Simulation summary

boron nitride (R3m, No. 160)
functional: MACE-MPA-0 (machine-learned potential)
atomic volume: 5.9 Å³ per atom
expt.: BN (F-43m): volume 5.91 Å³/atom (diffraction)

ZnCrF6 (R-3)
functional: GAM
atomic volume: 13.0 Å³ per atom

Th3PN3 (R-3)
functional: r2SCAN
atomic volume: 21.2 Å³ per atom

full-Heusler MnCo$_2$Ge, (111)-plane biaxial strain: +1%
functional: PBEsol
atomic volume: 11.5 Å³ per atom